According to r²SCAN, HfRhCuGa (F-43m) has an electrons per atom (filled shells, Ga 4s) of 1.1, a band centre from the Fermi level (filled shells, Ga 4s) of -7.36 eV, an electrons per atom (filled shells, Ga 4p) of 2.6 and a band centre from the Fermi level (filled shells, Ga 4p) of -3.43 eV.

At the RPBE level, the (111) NbWB₂ surface (Amm2, No. 38) shows an adsorption energy of CO by RPBE of -1.58 eV.

At the HSE level, aluminium metaphosphate (P-3c1, No. 165) shows a calculated band gap of 7.76 eV.

At the r2SCAN with HSE06 band edges level, Al replacing Sn (Al_Sn) in SrSnTeO₆ (P312, No. 149) (remark: further charges may be stable) shows an emission width at 300 K (electron capture at charge 0) of 0.85 eV.

According to r²SCAN, indium monobismuthide (P2₁/m, No. 11) has a density of 8.899 g/cm³, a mean distance to the nearest neighbour of 3.080 Å, a lattice constant a of 7.181 Å, a lattice constant b of 5.558 Å, a lattice constant c of 9.318 Å and a β of the conventional cell of 102.9 °.

At the r2SCAN+rVV10 level, Ba3AlP3 (Cmce) shows a bulk over shear modulus of 2.17, a longitudinal sound speed of 4.18 km/s, a transverse sound speed of 2.23 km/s, a mean sound speed of 2.49 km/s, a Debye temperature of 238 K and a minimum lattice thermal conductivity of 0.50 W/(m K).

According to MS-PBEl, HfZr₆C₂N₅ (Imm2, No. 44) has a density of states within about 0.4 eV of the Fermi level of 0.271 states/eV per atom.

According to r2SCAN+rVV10, Cs₄OCl₂ (C2/m, No. 12) has an electron mass (along b) of 0.41 m_e, an electron mass (at 15° from [10−1]) of 0.42 m_e and an electron mass (at 8° from [101]) of 0.53 m_e.

According to r²SCAN, Ba2Au3Ga (Fmmm) has a calculated band gap with spin-orbit coupling of 0.00 eV.

According to r2SCAN+rVV10, Cu₃MnTe₄ (P-43m, No. 215) has a nearest neighbours (Cu–Te) of 2.56 Å and a nearest neighbours (Mn–Te) of 2.68 Å.

In the lab, K3HoV2O8 (P-3m1) shows a volume of 16.03 Å³/atom (293 K, diffraction). At the r²SCAN level, glaserite-type K₃HoV₂O₈ shows a volume of 16.2 Å³ per atom.

According to r²SCAN, Zr6AlP2 (P-62m) has a plasma frequency of 2.31 eV, a rms Fermi velocity of 3.93 ×10⁵ m/s, a resistivity times mean free path of 37.1 ×10⁻¹⁶ Ω m², a lowest plasma frequency of 1.74 eV, a highest plasma frequency of 3.16 eV and a resistivity times mean free path along best axis of 20.2 ×10⁻¹⁶ Ω m².

According to rMS-RPBEl, Fe₃AlGe₂ (P6/mmm, No. 191) (spins alternating (0001) planes) has a calculated band gap of 0.00 eV.

At the r²SCAN level, MgMn4S6 (P-1) shows a resistivity times mean free path along worst axis of 450 ×10⁻¹⁶ Ω m².

At the r²SCAN level, RbK(NO3)2 (C2/c) shows an electrons per atom (filled shells, Rb 4p) of 6.0, a band centre from the valence band top (filled shells, Rb 4p) of -8.63 eV, an electrons per atom (filled shells, K 3p) of 6.0, a band centre from the valence band top (filled shells, K 3p) of -11.40 eV, an electrons per atom (filled shells, N 2p) of 1.8 and a band centre from the valence band top (filled shells, N 2p) of -7.66 eV.

At the r²SCAN level, Co₃Ni₄ (I4/mmm, No. 139) shows a mean Bader basin volume (Co) of 10.4 Å³ and a mean Bader basin volume (Ni) of 10.7 Å³.

According to r²SCAN, Ti2ZnAl (P4/mmm) has an elastic constant (C11) of 220 GPa, an elastic constant (C12) of 41.1 GPa, an elastic constant (C13) of 85.3 GPa, an elastic constant (C33) of 181 GPa, an elastic constant (C44) of 111 GPa and an elastic constant (C66) of 41.6 GPa.

At the r2SCAN+U level, SrBiCoRuO₆ (Pc, No. 7) shows a distance to the next valence band of its spin of 0.00 eV.

At the HSE level, ordered NbVGe₀.₅Si₀.₅ (P4mm, No. 99) shows a density of states within about 0.2 eV of the Fermi level of 0.385 states/eV per atom.

Experimentally, KZnF3 (Pm-3m) has a volume of 13.29 Å³/atom (diffraction). At the r²SCAN level, perovskite potassium trifluorozincate (Pm-3m, No. 221) shows a volume of 13.3 Å³ per atom.

According to r²SCAN, Pa3Al (I4/mmm) has a volume of 22.8 Å³ per atom.

According to HSE06 + SOC, n-type carriers in CuZn₂InSe₄ (I-42m, No. 121) has a Seebeck coefficient at 600 K (doping 1e+18 per cm³) of -316 μV/K, a Seebeck coefficient at 600 K (doping 1e+19 per cm³) of -140 μV/K and a Seebeck coefficient at 600 K (doping 1e+20 per cm³) of -43 μV/K.

At the r2SCAN+rVV10 level, Sr2In2Bi2P (C2/m) shows a resistivity times mean free path along worst axis of 301 ×10⁻¹⁶ Ω m².

At the r²SCAN level, Nb₁₂In₃Sn (Pmmm, No. 47) shows a plasma frequency of 3.31 eV, a rms Fermi velocity of 2.27 ×10⁵ m/s, a resistivity times mean free path of 11.3 ×10⁻¹⁶ Ω m², a lowest plasma frequency of 3.28 eV, a highest plasma frequency of 3.36 eV and a resistivity times mean free path along best axis of 10.9 ×10⁻¹⁶ Ω m².